BaMn2N3 (Cmcm)
functional: PET-OMat-S (machine-learned potential)
heat of formation: -0.62 eV per atom

YPuO4 (P4/mmm)
functional: r²SCAN
heat of formation: -3.48 eV per atom

Ba3GeO (Pnma)
functional: r²SCAN
heat of formation: -1.52 eV per atom

MgGa4S7 (Pmn2_1)
functional: r²SCAN
heat of formation: -0.89 eV per atom

ZrRhSn (P-62m)
functional: r²SCAN
heat of formation: -0.82 eV per atom

CdIn4As4Te (P-3m1)
functional: r2SCAN+rVV10
heat of formation: -0.29 eV per atom

Ge2WO7 (Immm)
functional: r2SCAN+rVV10
heat of formation: -1.82 eV per atom

Heusler Ni2TiIn
functional: revPBE
heat of formation: -0.33 eV per atom
expt.: formation enthalpy -114 kJ/mol (298 K, direct reaction calorimetry)

MoSi2-type FeAl2 (I4/mmm)
functional: r²SCAN
heat of formation: -0.26 eV per atom
expt.: FeAl2 (P-1): formation enthalpy -18.9 kcal/mol (298 K)

Sc2O (I41/amd)
functional: r²SCAN
heat of formation: -2.14 eV per atom

TiMo6Ga (Amm2)
functional: rMS-RPBEl
remark: doubtful: it includes the strain energy of another functional's geometry
heat of formation: -0.07 eV per atom

Cu2HfSSe2 (C2/m)
functional: GGA-PBEsol
heat of formation: -0.80 eV per atom

BaMn2(PO4)2 (R-3)
functional: r2SCAN+U
heat of formation: -2.71 eV per atom

Co10CuNi (Cm)
functional: DFT-LDA
remark: doubtful: it includes the strain energy of another functional's geometry
heat of formation: 0.04 eV per atom

ScInTe2 (P-3m1), 3 + 3 superlattice
functional: PET-OMat-S (machine-learned potential)
heat of formation: -0.78 eV per atom

RbAuO2 (Cmcm)
functional: r²SCAN
heat of formation: -0.89 eV per atom